First-principles data

Within r²SCAN, intermetallic MoNiPt2 (space group No. 59) is found to have a Ni quadrupolar coupling constant C_Q (absolute value) of 4.84 MHz and a highest Ni NQR frequency of 2.58 MHz. Within GGA-PBEsol, Cu4Hf3In4Pd4Zr (space group No. 215) is found to have a mean density of states in a window of roughly ±0.4 eV centred on E_F of 0.408 states/eV per atom and a ΔH_mix relative to ZrPdCuIn (F-43m) and HfPdCuIn (F-43m) of -0.453 meV per atom. C on Al's site in amorphous Al2O3 was studied in HSE (remark: this method missed its lab check; a learned potential made the glass; only 3 of 6 sites gave a value), where its standard deviation over sites of the vertical charge transition level above the VBM, charge -1 to 0 equals 0.14 eV. Within r2SCAN+rVV10, Ima2 Ba2In2O5(100) on I-42d CdGeAs2(101) is found to have an ideal work of separation (W_sep) of 1.33 J m⁻², a shortest distance across the interface of 1.76 Å and an interface dipole of 0.635 eV. Conduction electrons in calcium rhodium silicide CaRh2Si2 (space group No. 139) was studied in HSE06+SOC, where its Seebeck coefficient S at T = 300 K and doping concentration 1e+18 cm⁻³ equals 1 μV/K, its Seebeck coefficient S at T = 300 K and doping concentration 1e+19 cm⁻³ equals 1 μV/K, its Seebeck coefficient S at T = 300 K and doping concentration 1e+20 cm⁻³ equals 1 μV/K and its Seebeck coefficient S at T = 300 K and doping concentration 1e+21 cm⁻³ equals 1 μV/K. Within a hybrid's calculation of manganese's light (HSE06 ΔSCF on r2SCAN+U's structure, scaled to measurement), C2CaN2S2 (space group No. 15) is found to have an E_em(Mn²⁺) of 1.73 eV. Within r²SCAN, Zn4SeTe2S (space group Cm) is found to have a m_e* of 0.16 mₑ. The (100) face of cubic Laves phase HfMo2 (a half-occupied layer of Mo termination above Hf) was studied in r²SCAN, where its electron work function equals 3.79 eV. N7PTi5Zr3 (space group No. 1) (closely spaced impurity pair) was studied in r²SCAN, where its mean density of states in a window of roughly ±0.4 eV centred on E_F equals 0.434 states/eV per atom. Ca3Mg7Rh4 (space group C2/m) was studied in r²SCAN, where its mean Ca Bader volume equals 14.8 Å³, its mean Mg Bader volume equals 9.0 Å³ and its mean Rh Bader volume equals 46.1 Å³. Within r2SCAN+rVV10 with HSE06 band edges, cubic CaO (100) grown on fluorite CaF2 (111) is found to have an E_v(CaO) - E_v(CaF2) of 4.17 eV and an E_c(CaO) - E_c(CaF2) of -0.00972 eV. Within r2SCAN+D3, B3NaO5 (space group No. 14) is found to have a computed minimum vertical gap between the valence and conduction bands of 6.02 eV. AsCu3S2Se2 (space group No. 5) (temp. 300 K) was studied in r²SCAN, where its frequency below which phonons contribute 50% of κ_L equals 31 1/cm and its frequency below which phonons contribute 90% of κ_L equals 73 1/cm. Within r2SCAN+U, CrLaO8P2 (space group No. 147) is found to have an rms atomic displacement of lanthanum per Cartesian direction at 298 K of 0.099 Å, an rms atomic displacement of chromium per Cartesian direction at 298 K of 0.062 Å, an rms atomic displacement of phosphorus per Cartesian direction at 298 K of 0.065 Å and an rms atomic displacement of oxygen per Cartesian direction at 298 K of 0.093 Å. Within r²SCAN, intermetallic Cu3Sn4 (space group No. 12) is found to have a ρ × λ (worst axis) of 12.7 ×10⁻¹⁶ Ω m². Within HSE06+SOC, AsAuO3 (space group No. 12) is found to have an intrinsic charge-carrier density (n_i, 300 K) of 4.1e+16 cm⁻³, an intrinsic charge-carrier density (n_i, 600 K) of 2e+18 cm⁻³ and an intrinsic charge-carrier density (n_i, 900 K) of 9.6e+18 cm⁻³. Within r2SCAN+rVV10, La4BiSe3 (space group Pm-3m) is found to have a magnetic moment per atom of 0.00 μ_B/atom. Within r2SCAN+rVV10, CsKCa2Bi2 (space group P4mm) is found to have a m_e* (∥ ab) of 0.19 mₑ and an electron mass parallel to the c-axis of 0.26 mₑ. Within r²SCAN, MoNa2O6Se (space group No. 198) is found to have an energy above hull (E_hull) of 0.0 meV per atom, a cohesion energy of 4.55 eV/atom and a crystallographic density D_x of 3.63 g/cc. intermetallic Ti6ZnIn (space group No. 123) was studied in r²SCAN, where its C_abs/V of a small sphere in water (400–700 nm) equals 16 μm²/μm³ and its C_abs/V of a small sphere in water (700–1350 nm) equals 4.5 μm²/μm³. The (0001) surface of PdGeF6 (space group R-3) (ending in half a plane of Pd over 3 F, from the bulk band edges) was studied in HSE, where its valence band maximum below the vacuum level equals 10.03 eV. The (111) face of Cu2HgSe2SiTe2 (space group No. 42) (a half-occupied layer of Hg termination above Se, from the bulk band edges) was studied in r2SCAN+rVV10, where its surface electron affinity equals 4.78 eV. Within r2SCAN+U shifted to the HSE06 gap, K2MnBr2F2 (space group I4/mmm) is found to have a refractive index perpendicular to the c axis at 589 nm of 1.65 and a refractive index along the c axis at 589 nm of 1.72. Within r²SCAN, NiIr2 (space group C2/m) is found to have a Ni 3d PDOS per atom integrated over occupied states of 8.8, a nickel 3d band centre (filled states only, Fermi level at zero) of -2.04 eV, an Ir 5d PDOS per atom integrated over occupied states of 7.9 and an iridium 5d band centre (filled states only, Fermi level at zero) of -4.04 eV. Cl2F4Rb2Te (space group No. 139) was studied in r2SCAN+rVV10, where its electron mass parallel to the c-axis equals 0.47 mₑ. Within r²SCAN, eta carbide (CFe2) (remark: metallic, and in good metals electrons carry most of the heat) is found to have an electronic contribution to the thermal conductivity (WF law, PBEsol, 300 K) of 33 W/mK, a bulk-to-shear modulus ratio of 2.22, a longitudinal elastic wave velocity (v_l) of 7.25 km s⁻¹, a shear wave velocity of 3.84 km s⁻¹, a Debye velocity of 4.30 km s⁻¹, a Debye temperature of 605 K and a glass limit of κ_lat of 1.9 W/mK. Hf2Co2Ir (space group P4/mbm) was studied in r²SCAN, where its MFA critical temperature T_c equals 485 K and its paramagnetic Curie–Weiss temperature equals 474 K. Within r2SCAN+D3(BJ), the (10-11) face of zirconium bromide ZrBr2 (space group No. 148) (14.5-Å-thick slab) is found to have a valence band maximum below the vacuum level of 4.81 eV. Within r²SCAN, the strontium magnesium tin oxide SrMg2Sn2O7 (space group No. 139) is found to have an energy separation between the two highest valence bands of 0.02 eV. Ba2AuHfSe5 (space group Cmc21) was studied in r2SCAN+rVV10, where its hafnium electric field gradient (V_zz) equals -9.99 ×10²¹ V/m², its Hf quadrupolar coupling constant C_Q (absolute value) equals 814 MHz and its highest Hf NQR frequency equals 174 MHz. Within r²SCAN, amorphous B65Ca35 oxide (remark: a learned potential made the glass) is found to have an ε(0) of 7.511. Within r²SCAN, Y2CN2O2 (space group P-3m1) is found to have an a of 3.707 Å, a c of 8.188 Å, a crystallographic density D_x of 4.258 g/cc, a nearest-neighbor distance averaged over all atoms of 1.798 Å, a shortest C–neighbor distance in the first coordination shell of 1.229 Å and a d_max from C to its first coordination shell of 1.229 Å.